Computed values

Formula & Symmetry & System & Functional & Remark & Result & experimental value \\
\hline
Cu3Al & P63/mmc & (0001) surface & DFT-r2SCAN & - & surface energy 1.5 J/m² & - \\
InGaO3(11-20) [P63/mmc]/beryllium telluride (110) [F-43m] interface & - & - & r²SCAN+rVV10 & - & work of separation 1.30 J/m²; shortest distance across 1.51 Å; interface dipole -1.61 eV & - \\
hexagonal Y3NiIn3Ge2 & P-62m, #189 & - & DFT-r2SCAN & - & bulk modulus 81 GPa & - \\
monoclinic C5H3CuIN3S & P21/c, #14 & - & r²SCAN+rVV10 & - & layer thickness between outermost nuclei 9.38 Å; layer spacing in the crystal 9.93 Å; shortest contact between layers 3.11 Å & - \\
monoclinic EuMnI4 & P2/m, #10 & - & r²SCAN+U+rVV10 & - & largest spin moment within a sphere 6.91 μB & - \\
BaMg5Pt2 & Immm & (010) surface, 12.2 Å film & vdW-DF-C09 & - & density of states within about 0.2 eV of the Fermi level 0.554 states/eV per atom & - \\
tetragonal BiAlO2S & P4mm, #99 & - & BEEF-vdW & - & lowest optical phonon at the zone centre (negative if imaginary) 122.5 cm⁻¹ & - \\
rhombohedral Fe4CoSi2 & R-3m, #166 & cell parameters taken from Fe4CoGe2 & PBEsol+DMFT & - & largest lasting moment of a d shell in the paramagnet 2.064 μB; largest instantaneous moment of a d shell 2.444 μB & - \\
TbFeGe2 & P21/m & - & DFT-r2SCAN & - & mean Bader charge (Tb) 1.58 e; mean Bader charge (Fe) -0.18 e; mean Bader charge (Ge) -0.70 e & - \\
tetragonal Ti2FeH2 & I4/mmm, #139 & - & DFT-PBEsol & - & elastic constant C33 306.5 GPa; elastic constant C44 79.20 GPa; Poisson's ratio (Hill average) 0.298; longitudinal speed of sound in a polycrystal 7.269 km/s; transverse speed of sound in a polycrystal 3.901 km/s; elastic Debye temperature 619.6 K & - \\
Ta4Ni3Os3Rh2 & Pm & - & DFT-r2SCAN & - & energy of formation -0.4 eV per atom & - \\
triclinic Ba3Ge2B6O16 & P-1, #2 & free holes & HSE06 + SOC & The holes are so heavy that they may hop rather than move in bands, which the calculation assumes & Seebeck coefficient at 600 K (doping 1e+18 per cm³) 774 μV/K; Seebeck coefficient at 600 K (doping 1e+19 per cm³) 576 μV/K; Seebeck coefficient at 600 K (doping 1e+20 per cm³) 377 μV/K; Seebeck coefficient at 600 K (doping 1e+21 per cm³) 177 μV/K & - \\
rhombohedral CdMnIn2Cl6 & R-3, #148 & - & r²SCAN + SOC & - & magnetic anisotropy constant 0.0026 MJ/m³; magnetic anisotropy energy 0.0042 meV per magnetic atom & - \\
trigonal Hf2TeSe6 & P-31m, #162 & - & rev-vdW-DF2 & - & volume 26 Å³ per atom & - \\
orthorhombic MnNiAs2 & Pmn21, #31 & - & DFT-r2SCAN & - & net moment 0.0 μB per atom & - \\
hexagonal WCu2 & P6/mmm, #191 & - & rSCAN & - & density of states within about 0.2 eV of the Fermi level 0.890 states/eV per atom; mean Fermi velocity 2.859 10⁵ m/s & - \\
hexagonal Nb2V3Rh & P63/mmc, #194 & - & DFT-r2SCAN & - & interband ε2 (3 eV) 18; interband ε2 (5 eV) 12 & - \\
monoclinic Sn3TeSeS & P21/m, #11 & - & DFT-HSE06 & - & computed band gap 0.6 eV & - \\
tetragonal Ba3SrTi4O12 & I4mm, #107 & - & r²SCAN shifted to the HSE06 gap & - & onset of direct absorption at 1 per μm 3.79 eV; computed onset above band gap 0.47 eV; onset of direct absorption at 10 per μm 4.18 eV; direct absorption at 589 nm 0.00 per μm; efficiency of an ideal solar cell 0.5 μm thick by direct absorption 0.3 % & - \\
ScVO4 & Cmcm & on the lattice of AlVO4 & DFT-HSE06 & - & computed smallest direct gap 4.486 eV & unstrained ScVO4 (I41/amd): optical gap = 3.49 eV (77 K, lowest band of the luminescence excitation spectrum) \\
tetragonal LiAgGa2Se4 & I-4, #82 & - & DFT-HSE06 & - & computed widest gap near the Fermi level 2.330 eV; computed gap between filled and empty levels 2.330 eV & Li0.5Ag0.5GaSe2 (alloy, I-42d): band gap = 2.2 eV \\
Na3Sm3HfS8 & R-3m & - & DFT-r2SCAN & - & volume 25 Å³ per atom & - \\
tetragonal ordered Sc0.5Al0.5N & P-4m2, #115 & - & PET-MAD-S 1.6 (machine-learned potential) & - & mean lattice thermal conductivity at 300 K 90.23 W/(m K); lattice thermal conductivity across the c axis at 300 K 101.3 W/(m K); lattice thermal conductivity along the c axis at 300 K 67.99 W/(m K); mean lattice thermal conductivity at 300 K with a single isotope of each element 90.30 W/(m K) & - \\
monoclinic MgGeF4 & C2, #5 & - & r²SCAN and r²SCAN+rVV10 & signs depend on the cell's orientation & ions' part of the Pockels coefficient (r61) 1.21 pm/V; ions' part of the Pockels coefficient (r41) -1.13 pm/V; ions' part of the Pockels coefficient (r43) -1.05 pm/V; ions' part of the Pockels coefficient (r52) -0.73 pm/V; ions' part of the Pockels coefficient (r22) 0.00 pm/V; ions' part of the Pockels coefficient (r12) 0.17 pm/V & - \\
orthorhombic ZnGaCrO4 & Imma, #74 & - & r²SCAN+U & - & elastic constant (C44) 106 GPa; elastic constant (C55) 110 GPa; elastic constant (C66) 58.3 GPa & - \\
tetragonal In2GeS & I-42d, #122 & - & DFT-r2SCAN & - & lattice constant a 6.010 Å; lattice constant c 12.32 Å; density 4.991 g/cm³; mean distance to the nearest neighbour 2.611 Å & - \\
monoclinic SrNiP2O7 & P21/c, #14 & - & r²SCAN+U & - & rms displacement along one axis at 298 K (Sr) 0.088 Å; rms displacement along one axis at 298 K (Ni) 0.078 Å; rms displacement along one axis at 298 K (P) 0.070 Å; rms displacement along one axis at 298 K (O) 0.095 Å & - \\
(11-20)-oriented trigonal Rb2NaMnH6 surface & P-3m1, #164 & film 11.9 angstroms in thickness & DFT-HSE06 & - & surface energy 0.3 J/m² & - \\
tetragonal Mg2Ru5SnSi2 & P4/mbm, #127 & - & DFT-r2SCAN & - & computed band gap 0.0 eV & - \\
monoclinic CrP2O7 & P21/c, #14 & - & r²SCAN+U & - & other spins edge below the valence band top 0.44 eV; other spins edge above the conduction band bottom 1.95 eV & - \\
monoclinic Pr5O4(TeO3)2Br3 & C2/m, #12 & - & DFT-r2SCAN & - & volume 19 Å³ per atom & - \\
Si2ON2 & Cmc21 & - & DFT-r2SCAN & - & elastic constant (C44) 144 GPa; elastic constant (C55) 63.8 GPa; elastic constant (C66) 79.4 GPa & - \\